* NiCu₃Al₂ (space group P3̄m1, No. 164): PET-OMat-S (machine-learned potential) (remark: without LO-TO splitting) highest zone-center phonon 324 cm⁻¹
* beta-dipotassium sulfate: vdW-DF3-opt2 (remark: without LO-TO splitting) highest zone-center phonon 1119 cm⁻¹; vs measured: highest zone-centre phonon = 1146 cm⁻¹ (powder, Raman)
* InGa3Sb4 (space group Pmm2): GGA-PBEsol (remark: without LO-TO splitting) highest zone-center phonon 213 cm⁻¹
* SrCaTi2N4 (space group P4mm): vdW-DF2 (remark: without LO-TO splitting) highest zone-center phonon 785 cm⁻¹
* TiIrNi2Ge2 (space group P4mm): PET-OMat-S (machine-learned potential) (remark: without LO-TO splitting) highest zone-center phonon 298 cm⁻¹
* Ti₃Ga₅ (space group Pmmm, No. 47): SevenNet-l3i5 (machine-learned potential) (remark: without LO-TO splitting) highest zone-center phonon 274 cm⁻¹
* SrAuCuGe₂ (space group I4̄m2, No. 119), ε_biax = +2.25% in the (001) plane, all other strains zero: r²SCAN (remark: without LO-TO splitting) highest zone-center phonon 190 cm⁻¹
* cobalt(II) metaphosphate (space group P3̄1m, No. 162): SevenNet-l3i5 (machine-learned potential) (remark: not the ground state; without LO-TO splitting) highest zone-center phonon 803 cm⁻¹
* Sr₂Au₁₀AlGa (space group P4̄m2, No. 115): SevenNet-0 (machine-learned potential) (remark: without LO-TO splitting) highest zone-center phonon 213 cm⁻¹
* In₄Se₅S (space group Cm, No. 8), uniaxial [010] strain of +1.2%: r²SCAN+D3(BJ) (remark: without LO-TO splitting) highest zone-center phonon 290 cm⁻¹
* AlAs₂GaN₄ (space group I4̄, No. 82): PET-OMat-S (machine-learned potential) (remark: without LO-TO splitting) highest zone-center phonon 619 cm⁻¹
* Ni2CuAl (space group P4/mmm): LDA (remark: without LO-TO splitting) highest zone-center phonon 341 cm⁻¹
* TaTi₃Mo₄ (space group Pmm2, No. 25): GGA-PBEsol (remark: without LO-TO splitting) highest zone-center phonon 332 cm⁻¹
* GeSi₃O₈ (space group P3₂21, No. 154): r²SCAN (remark: without LO-TO splitting) highest zone-center phonon 1170 cm⁻¹
* trimagnesium dinitride (space group P6₃/mmc, No. 194), biaxially strained by +3% in the (0001) plane: r²SCAN (remark: without LO-TO splitting) highest zone-center phonon 725 cm⁻¹
* BeMg₃S₂Se₂ (space group R3m, No. 160): PET-OMAD-S (machine-learned potential) (remark: without LO-TO splitting) highest zone-center phonon 570 cm⁻¹